First-principles data

LaGaSnGe (Pmmm) was studied in r²SCAN, where its electronic DOS at the Fermi energy equals 0.42 per eV per atom.
VAsO4 (P2_1/c) was studied in HSE, where its calculated smallest valence-to-conduction band separation at the same k-point equals 3.03 eV.
Within GGA-PBEsol, Nb4B2SnTe (P-6m2) (-1.2% uniaxial strain along [11-20]) is found to have a density of states within about 0.2 eV of the Fermi energy of 0.426 states/eV per atom, a strain energy of 1.167 meV per atom and a tension-positive uniaxial stress of -2.152 GPa.
Within r²SCAN, La2Ir4ZnSb3 (P-4m2) (remark: metallic, and in good metals electrons carry most of the heat) is found to have a bulk/shear modulus ratio of 3.02, a longitudinal elastic wave velocity (v_l) of 4.22 km s⁻¹, a transverse speed of sound of 2.02 km s⁻¹, a mean sound velocity v_m of 2.27 km s⁻¹, a Debye temp. of 246 K and a minimum phonon thermal conductivity of 0.61 W/m·K.
Within HSE, Rb2BaCdSb2 (Pmc21) is found to have a calculated E_gap of 0.73 eV.
Y3RuSb6 (Pbcm) was studied in r2SCAN+rVV10, where its cell volume per atom equals 25.8 Å³ per atom.
VRh2Pd (P4/mmm) was studied in HSEsol (remark: doubtful: the average over energy may be far from the value at the Fermi level itself, and can even change the other way), where its density of states within about 0.2 eV of the Fermi energy equals 0.678 states/eV per atom.
Within r²SCAN, SrSe2O5 (strontium diselenite) (P-1) is found to have a single-axis rms displacement u_rms (Sr, 0 K) of 0.042 Å, a single-axis rms displacement u_rms (Se, 0 K) of 0.042 Å and a single-axis rms displacement u_rms (O, 0 K) of 0.066 Å.
pyrite-type magnesium dioxide (-0.5% equibiaxial strain in (001)) was studied in PBEsol+D3(BJ), where its lowest ω_opt(Γ) (< 0 if imaginary) equals 215.4 cm^-1, its mean electronic dielectric constant ε_∞ equals 3.054 and its directionally averaged long-wavelength refractive index equals 1.748.
Within MACE-MPA-0 (machine-learned potential), NaNO2 (Imm2) is found to have a cell volume per atom of 14.0 Å³ per atom. Experiment gives it a volume of 13.83 Å³/atom (diffraction).
Within r2SCAN+rVV10, PbHgNpCl6 (P-31c) is found to have a Np spin moment magnitude (with SOC) of 2.75 μ_B and a net spin magnetic moment including spin–orbit interaction of 2.87 μB per formula unit.
MnCoPt6 (C2/m) was studied in r²SCAN, where its bulk resistivity times mean free path along the axis where the product is largest equals 11.3 ×10⁻¹⁶ Ω m² and its transport spin polarisation equals 34 %.
Within r²SCAN, UHTe (P-6m2) is found to have a formation energy per atom of -0.96 eV/atom.
Within r²SCAN, the (101) surface of LaFe2Ge2 (I4/mmm) (ending in half a plane of La over Fe) is found to have a site-projected magnetic moment of the outermost Fe atoms of 2.66 μ_B.
TaB2 (tantalum diboride) (I4_1/amd) was studied in r²SCAN (remark: metallic, and in good metals electrons carry most of the heat), where its carrier thermal conductivity at room temperature according to the Wiedemann–Franz law equals 80 W/m·K, its bulk/shear modulus ratio equals 1.54, its longitudinal elastic wave velocity (v_l) equals 6.97 km s⁻¹, its transverse speed of sound equals 4.12 km s⁻¹, its mean sound velocity v_m equals 4.56 km s⁻¹, its Debye temp. equals 650 K and its minimum phonon thermal conductivity equals 1.9 W/m·K. As measured, TaB2 (P6/mmm) has a Debye temperature of 452 K (calorimetric, low-temperature heat capacity).
BaIn2Sn9 (R-3m) was studied in r²SCAN, where its formation energy per atom equals 0.02 eV/atom.
Ag5In2F12 (C2/m) was studied in r²SCAN, where its DOS effective mass m_d* of the conduction band equals 8.7 mₑ, its effective conduction band density of states (300 K) equals 6.5e+20 cm^-3, its energy offset of the next same-spin conduction band equals 0.65 eV, its valence-band hole effective mass equals 2.0 mₑ, its hole density-of-states effective mass equals 6.9 mₑ and its N_v at room temperature equals 4.6e+20 cm^-3.
Within r²SCAN, RbNaOs2O8 (C2/m) is found to have a calculated smallest valence-to-conduction band separation at the same k-point of 0.22 eV and a calculated electronic band gap E_g with SOC included of 0.22 eV.
Ge(100) contacted by Nb was studied in r2SCAN with HSE06 band edges (remark: this method failed a lab check: a barrier's change between two contacts on one III–V crystal; this method failed a lab check: a barrier's change between two nitrides or other such compounds on Si or Ge), where its n-SBH equals 0.492 eV and its p-SBH equals 0.161 eV.
Within r2SCAN+rVV10, C30H32Cl2Cu2N6O2S2 (C2/m) is found to have a shear modulus of 8.5 GPa, a modulus of elasticity of 22.0 GPa, a Poisson's ratio of 0.30, a volumetric mass density of 1.75 g/cc, a hydrostatic bulk modulus of 13.3 GPa and a universal anisotropy index A^U of 3.6.
epsilon-oxovanadium(V) phosphate (Cc) was studied in r²SCAN, where its shear modulus equals 43 GPa and its modulus of elasticity equals 103 GPa.
Within r²SCAN, MnTi2O6 (Pbcn) is found to have a volumetric mass density of 4.63 g/cc, a decomposition energy (negative if stable) of 26 meV per atom and an E_coh per atom of 6.15 eV/atom.
Within r2SCAN+rVV10, CrTe5 (P2/m) is found to have a highest magnetic moment on any atom of 3.07 μ_B, a magnetic polarization J of 0.00 T, an abs((N_↑ − N_↓)/(N_↑ + N_↓)) at E_F of 0.00 % and an energy gain of the FM state over the most stable alternative spin configuration of -10 meV per magnetic atom.
Within HISS, Sn2SO5 (P-42_1c) is found to have a calculated min. direct gap of 5.037 eV.